MACE-MPA-0+D3(BJ) (machine-learned potential) predicts that AlN (+2.4% axial strain in the [1-100] direction) has a cell volume per atom of 10.5 Å3/atom. Measurements on unstrained AlN (P63mc) find a volume of 10.43 Å³/atom (diffraction).